Calculated properties

- strontium tantalum oxide (SrTa4O11) (P6322), Au-on-Ta substitution (Au(Ta)) (site 1 of 2), 1 out of 8: r2SCAN lattice constant a 6.252 Å, lattice constant c 12.32 Å, mean distance from the doped site to its 6 nearest neighbours 1.988 Å, change in volume per atom -0.635 %
- alpha-InCl: r2SCAN+rVV10 lattice constant a 12.148 Å; vs experiment: a = 12.373 Å (β (yellow, cubic))
- PdNi5 (P-3m1), Pt substituting for Ni (site 3 of 3), 5% Pt: PBEsol lattice constant a 2.545 Å, lattice constant c 12.26 Å, mean distance from the doped site to its 12 nearest neighbours 2.575 Å, change in volume per atom 1.913 %
- Sr2CaNBi (P4/mmm): r2SCAN lattice constant a 5.227 Å, lattice constant c 4.931 Å, density 5.403 g/cm³, mean distance to the nearest neighbour 2.750 Å, mean distance from Ca to its 2 nearest neighbours 2.465 Å
- Pt3Se4Te2 (C2/m): r2SCAN+D3(BJ) lattice constant a 6.657 Å, lattice constant b 11.53 Å, lattice constant c 5.211 Å, density 9.602 g/cm³, mean distance to the nearest neighbour 2.564 Å, β of the conventional cell 90.92 °
- Cu2ZnSiSSe3 (Cm): HSE06 lattice constant a 7.699 Å, lattice constant b 7.766 Å, lattice constant c 6.710 Å, density 4.923 g/cm³, mean distance to the nearest neighbour 2.274 Å, β of the conventional cell 124.6 °
- ordered GaP0.5As0.5 (Pm): r2SCAN lattice constant a 6.810 Å, lattice constant b 3.931 Å, lattice constant c 13.03 Å
- MgCN2 (R-3m): HSE06 lattice constant a 3.270 Å, lattice constant c 14.10 Å, density 2.454 g/cm³, mean distance to the nearest neighbour 1.466 Å, shortest distance from N to its first shell of neighbours 1.221 Å, longest distance from N to its first shell of neighbours 1.221 Å; vs experiment: a = 3.273, c = 14.128 Å (powder X-ray diffraction)
- magnesium vanadium oxide (MgV2O6) (C2/m), -3.6% uniaxial strain parallel to [100]: PBEsol (remark: doubtful: a label or description may not fit the structure that was computed) lattice constant a 9.540 Å, lattice constant b 3.499 Å, lattice constant c 6.974 Å, density 3.224 g/cm³, mean distance to the nearest neighbour 1.734 Å, shortest distance from Mg to its first shell of neighbours 2.017 Å; vs experiment: MgV2O6 (C2/m): a = 9.279, b = 3.502, c = 6.731 Å (powder, X-ray diffraction, on the paper's own axes)
- Cs2SrMgBi2 intermetallic (P-4m2): r2SCAN lattice constant a 5.402 Å, lattice constant c 9.144 Å, density 4.952 g/cm³, mean distance to the nearest neighbour 3.519 Å
- Y2Mo4O15 (P21/c): SCAN lattice constant a 6.788 Å, lattice constant b 9.586 Å, lattice constant c 10.560 Å, cell angle β 105.26 degrees; vs experiment: a = 6.811, b = 9.583, c = 10.512 Å (monoclinic, single crystal, 293 K, single-crystal X-ray diffraction, on the paper's own axes)
- tin telluride (Sn5Te7) (P-3m1), Sb-on-Sn substitution (Sb(Sn)) (site 3 of 3), 5% Sb doping: r2SCAN+rVV10 lattice constant a 4.311 Å, lattice constant c 23.72 Å, mean distance from the doped site to its 6 nearest neighbours 3.079 Å, change in volume per atom 0.184 %
- YLuCl2Br4 (C2), -0.75% isotropic strain within the (001) plane: HSE06+D3 lattice constant a 7.043 Å, lattice constant b 11.87 Å, lattice constant c 6.983 Å, density 3.934 g/cm³, mean distance to the nearest neighbour 2.681 Å, shortest distance from Y to its first shell of neighbours 2.637 Å
- yttrium nitride (Y5N) (R-3m), O-on-N substitution (O(N)), 1 out of 4: r2SCAN lattice constant a 3.539 Å, lattice constant c 44.58 Å, mean distance from the doped site to its 6 nearest neighbours 2.460 Å, change in volume per atom -0.313 %
- Co2Ag3Cu2 intermetallic (Cm): PBEsol lattice constant a 9.017 Å, lattice constant b 2.659 Å, lattice constant c 7.869 Å
- Sn4Ge10SiC (P1), -1.5% isotropic strain within the (001) plane: r2SCAN lattice constant a 6.887 Å, lattice constant b 8.027 Å, lattice constant c 8.187 Å, density 5.527 g/cm³, mean distance to the nearest neighbour 2.342 Å, shortest distance from C to its first shell of neighbours 2.034 Å
- CaF2 (Pnma): HSE06 lattice constant a 5.961 Å, lattice constant b 3.608 Å, lattice constant c 7.015 Å, density 3.438 g/cm³, mean distance to the nearest neighbour 2.317 Å; vs experiment: a = 6.018, b = 3.614, c = 7.023 Å (single crystal, single-crystal X-ray diffraction, on the paper's own axes); CaF2 (Fm-3m): density = 3.19 g/cm³ (298 K, Eu-activated)
- Ba3InS4Cl (I4/mcm): vdW-DF2 lattice constant a 8.604 Å, lattice constant c 14.863 Å; vs experiment: a = 8.361, c = 14.381 Å (296 K, diffraction)
- sillenite Bi12TiO20: HSEsol lattice constant a 10.099 Å; vs experiment: a = 10.177 Å (sillenite, single crystal)
- CdI2-type TiCl2 (P-3m1): r2SCAN (remark: it relaxed far from the starting structure) lattice constant a 3.691 Å, lattice constant c 12.632 Å; vs experiment: a = 3.561, c = 5.875 Å
- 2H-WS2, Lu-on-W substitution (Lu(W)), 1 out of 8: rVV10 lattice constant a 3.284 Å, lattice constant c 12.35 Å, mean distance from the doped site to its 6 nearest neighbours 2.570 Å, change in volume per atom 3.283 %
- magnesium cadmium mercury telluride (Mg2Cd2HgTe5) (R3m), P = 3 GPa: HSE06 lattice constant a 4.521 Å, lattice constant c 55.02 Å, density 5.689 g/cm³, mean distance to the nearest neighbour 2.753 Å, shortest distance from Hg to its first shell of neighbours 2.777 Å, longest distance from Hg to its first shell of neighbours 2.779 Å
- In7AsSb6 (R3m): r2SCAN lattice constant a 4.594 Å, lattice constant c 78.72 Å
- FeAl2O4 (Fd-3m): BLYP lattice constant a 8.272 Å; vs experiment: a = 8.15 Å (hercynite, spinel, 298 K, X-ray diffraction)
- Zn5Al2 intermetallic (I4/mmm), P = 2.5 GPa: r2SCAN lattice constant a 3.461 Å, lattice constant c 17.58 Å, density 6.005 g/cm³, mean distance to the nearest neighbour 2.505 Å, mean distance from the Zn site to its 14 nearest neighbours 2.919 Å
- FeIr7 intermetallic (Fm-3m), P = 20 GPa: r2SCAN (remark: not the ground state) lattice constant a 7.534 Å, density 21.77 g/cm³, mean distance to the nearest neighbour 2.664 Å, shortest distance from Ir to its first shell of neighbours 2.664 Å, longest distance from Ir to its first shell of neighbours 2.664 Å, change in volume -5.000 %
- rocksalt InSe, W-on-In substitution (W(In)), 1 out of 16: r2SCAN lattice constant a 5.864 Å, mean distance from the doped site to its 6 nearest neighbours 2.558 Å, change in volume per atom -0.016 %
- Ba2Cu2Cd2S5 (C2/m), +2% uniaxial strain along [001]: r2SCAN lattice constant a 14.71 Å, lattice constant b 4.092 Å, lattice constant c 9.390 Å, density 5.077 g/cm³, mean distance to the nearest neighbour 2.529 Å, shortest distance from Cu to its first shell of neighbours 2.286 Å
- Ga6PAs5 (C2), +1% uniaxial strain parallel to [100]: HSE06 lattice constant a 12.75 Å, lattice constant b 5.624 Å, lattice constant c 7.991 Å, density 5.045 g/cm³, mean distance to the nearest neighbour 2.427 Å, shortest distance from As to its first shell of neighbours 2.450 Å
- lead cadmium selenide (Pb3CdSe4) (P4/mmm), -1.5% uniaxial strain parallel to [110]: r2SCAN lattice constant a 4.286 Å, lattice constant c 12.07 Å, density 7.866 g/cm³, mean distance to the nearest neighbour 2.910 Å, shortest distance from Cd to its first shell of neighbours 2.825 Å, longest distance from Cd to its first shell of neighbours 3.056 Å
- ilmenite CdSnO3 (R-3): r2SCAN lattice constant a 5.476 Å, lattice constant c 15.02 Å, density 7.129 g/cm³, mean distance to the nearest neighbour 2.087 Å, shortest distance from Sn to another atom 2.051 Å; vs experiment: a = 5.453, c = 14.96 Å (ilmenite, 298 K); CdSnO3 (perovskite type, Pnma): density = 7.615 g/cm³ (X-ray cell volume)
- SrMgAg2In2 intermetallic (C2/m): r2SCAN lattice constant a 8.204 Å, lattice constant b 4.763 Å, lattice constant c 7.646 Å, density 6.194 g/cm³, mean distance to the nearest neighbour 2.931 Å, mean distance from In to its 10 nearest neighbours 3.133 Å